HSE06 run on TaSbO4 in Pnna, (010) surface, ending in half a plane of Sb over O, from the bulk band edges finished: surface electron affinity = 1.76 eV
r2SCAN run on BaSr2Zn4 in Immm finished: nearest neighbours (Zn–Zn) = 2.66 Å, nearest neighbours (Sr–Zn) = 3.29 Å, nearest neighbours (Ba–Zn) = 3.51 Å
r2SCAN run on Ba₂CoRuO₆ in I4/mmm, No. 139, 99Ru nuclear gamma resonance (NGR) spectrum finished: isomer shift against Ru metal (Ru) = 0.07 mm/s, quadrupole coupling (Ru) = 0.54 mm/s, field gradient Vzz (Ru) = 6.99 ×10²¹ V/m², field gradient's asymmetry (Ru) = 0.00
r2SCAN+U+rVV10 shifted to the HSE06 gap run on RbCrCl₃ in P1̄, No. 2 finished: refractive index at 589 nm (at 52° from c) = 1.72, refractive index at 589 nm (at 22° from b) = 1.72, refractive index at 589 nm (at 23° from a) = 1.77
r2SCAN run on Hf₃Ni₂Ge₃ in Cmcm, No. 63 finished: interband ε2 (0.5 eV) = 47, interband ε2 (0.75 eV) = 33, interband ε2 (1 eV) = 27, interband ε2 (1.25 eV) = 22, interband ε2 (1.5 eV) = 21, interband ε2 (2 eV) = 18
r2SCAN+U run on Li2CoSiO4 in Pna21, at 600 K finished: lattice thermal conductivity within one 100 nm grain (a) = 3.3 W/(m K), lattice thermal conductivity within one 100 nm grain (b) = 3.5 W/(m K), lattice thermal conductivity within one 100 nm grain (c) = 4.2 W/(m K)
r2SCAN run on YbMgNiH₄ in P2₁3, No. 198 finished: electrons per atom (filled shells, H 1s) = 1.3, band centre from the valence band top (filled shells, H 1s) = -6.34 eV
PBEsol+DMFT at 600 K with a fixed double counting, paramagnetic run on ThTcSi in P4/nmm finished: paramagnet's gap by DMFT = 0.0 eV, mass enhancement by DMFT = 1.10, electronic heat capacity coefficient γ by DMFT, per formula unit = 7.0 mJ/(mol K²), largest instantaneous local moment along one axis by DMFT = 1.67 μB, paramagnet's largest lasting local moment along one axis by DMFT = 0.10 μB
r2SCAN + SOC run on NaAgMgBr₄ in Imma, No. 74 finished: valence spin splitting = 0.00 meV, valence spin splitting coefficient α = 0.00 eV Å, conduction spin splitting = 0.00 meV, conduction spin splitting coefficient α = 0.00 eV Å
r2SCAN+rVV10 run on GeIrSe in P2₁/c, No. 14 finished: net magnetic moment = 0.00 μB/atom
r2SCAN run on YWO₄Br in P1̄, No. 2 finished: elastic constant (C11) = 90.8 GPa, elastic constant (C12) = 20.3 GPa, elastic constant (C13) = 37.6 GPa, elastic constant (C22) = 128 GPa, elastic constant (C23) = 22.9 GPa, elastic constant (C33) = 115 GPa
r2SCAN+rVV10 run on SrSnBi in Cm, No. 8 finished: colour CIELAB (L*) = 79, colour CIELAB (a*) = -1, colour CIELAB (b*) = 0.00, colour CIELAB (C*) = 1
r2SCAN with HSE06 band edges run on Bi₂Si₃O₉ in P6₃/m, No. 176, Al-for-Si substitution (remark: further charges may be stable) finished: zero phonon line (electron capture at charge 0) = 4.08 eV, relaxation energy (electron capture at charge 0) = 1.35 eV, mean phonon energy (electron capture at charge 0) = 52 meV, lower bound on the Huang Rhys factor (electron capture at charge 0) = 26.1, classical barrier to nonradiative capture (electron capture at charge 0) = 1.38 eV, emission peak if radiative (electron capture at charge 0) = 2.73 eV
HSE06 run on C₈H₅N₄NaO₄ in P1̄, No. 2 finished: computed least direct gap = 2.45 eV, computed band gap with spin-orbit coupling = 2.43 eV
HSE06 run on InSbTe₂ in P4/mmm, No. 123 finished: computed band gap = 0.00 eV
r2SCAN + SOC run on AuGe₂S₂ in C2/m, No. 12 (remark: The undoped crystal's own electrons and holes change the coefficient by 10 μV/K or more up to 10²¹ per cm³ at 300 K, up to 10²¹ at 600 K and up to 10²¹ at 900 K, and the second set's often at heavier doping and lower temperature too. Those values hang on the overlap, and on giving electrons and holes the same relaxation time. r2SCAN can close a real gap. HSE06 gives these bands no gap) finished: undoped conductivity over relaxation time (third, 300 K) = 12 ×10¹⁸ per Ω m s, undoped conductivity over relaxation time (third, 600 K) = 11 ×10¹⁸ per Ω m s, undoped conductivity over relaxation time (third, 900 K) = 10 ×10¹⁸ per Ω m s
r2SCAN run on ZnGa4Al in C2/c finished: formation energy = 0.12 eV/atom
r2SCAN+U run on Ag₂CuCoF₆ in P2₁/c, No. 14 finished: energy above hull = 15 meV/atom, density = 6.05 g/cm³
MS-B86bl run on NiCo₂SiGe in P6̄m2, No. 187 finished: computed band gap = 0.00 eV
r2SCAN+rVV10 run on film of rhombohedral NiS (112̄0) on trigonal Te (101̄0) (remark: this method failed a lab check: work of separation) finished: work of separation = 0.46 J/m²
r2SCAN run on InAl₃AsSb₃ in R3m, No. 160 finished: lowest optical phonon at the zone centre (negative if imaginary) = 39.86 cm⁻¹
r2SCAN+U run on MnSnTeO₆ in P3̄1c, No. 163 finished: net magnetic moment = 0.00 μB/atom; vs observed: MnSnTeO6 (chiral trigonal, MnSb2O6 type, P321): saturation moment per atom 0.5444 μB (powder, 2.5 K, pulsed-field magnetisation)
r2SCAN run on LiCe(CN₂)₂ in P2₁/m, No. 11 finished: energy above hull = 0.0 meV/atom, cohesive energy = 5.84 eV/atom, density = 3.77 g/cm³
PBEsol run on layered perovskite Sr₂Nb₂O₇ in Cmc2₁, No. 36, -2.4% strain along the [001] axis, no transverse cell relaxation finished: computed smallest direct gap = 2.708 eV; vs observed: unstrained Sr2Nb2O7 (layered perovskite, Cmc21): band gap 4.0 eV
r2SCAN+rVV10 run on Ba₄Ga₂O in P2₁/m, No. 11 finished: log moment slope with log volume = 0.71, hydrostatic bulk modulus = 17.8 GPa
r2SCAN run on VFeCo2 in P4/mmm finished: shear modulus = 93.2 GPa, Young's modulus = 241 GPa, Poisson ratio = 0.29, density = 8.28 g/cm³, hydrostatic bulk modulus = 192 GPa, universal anisotropy index = 2.3
r2SCAN run on Y₈InAl₂ in Immm, No. 71 finished: field gradient Vzz (In) = -3.56 ×10²¹ V/m², field gradient's asymmetry (In) = 0.07, quadrupole coupling size (In) = 66.4 MHz, highest NQR line (In) = 11.1 MHz, field gradient Vzz (Al) = 1.59 ×10²¹ V/m², field gradient's asymmetry (Al) = 0.88
r2SCAN+rVV10 run on Hf₂Si₃Bi₂ in Pmm2, No. 25 finished: formation energy = -0.32 eV/atom
r2SCAN run on V₅CoSi₂ in P4̄m2, No. 115 finished: bulk modulus = 218 GPa
r2SCAN+rVV10 with HSE06 band edges run on KCuS in Pnma, No. 62, interstitial S (remark: further charges may be stable) finished: zero phonon line (electron capture at charge 0) = 1.49 eV, relaxation energy (electron capture at charge 0) = 0.78 eV, emission peak if radiative (electron capture at charge 0) = 0.70 eV, emission width at 300 K (electron capture at charge 0) = 0.49 eV
r2SCAN run on TaCoRuPt in Pmmm, No. 47 (remark: metallic, and in good metals electrons carry most of the heat) finished: bulk over shear modulus = 1.87, longitudinal sound speed = 5.29 km/s, transverse sound speed = 2.96 km/s, mean sound speed = 3.29 km/s, Debye temperature = 405 K, minimum lattice thermal conductivity = 1.1 W/(m K)
r2SCAN run on NaSbF₆ in Fm3̄m, No. 225 finished: electrons per atom (filled shells, Sb 5s) = 0.6, band centre from the valence band top (filled shells, Sb 5s) = -6.51 eV, electrons per atom (filled shells, Sb 5p) = 0.8, band centre from the valence band top (filled shells, Sb 5p) = -3.40 eV, electrons per atom (filled shells, F 2p) = 5.6, band centre from the valence band top (filled shells, F 2p) = -1.22 eV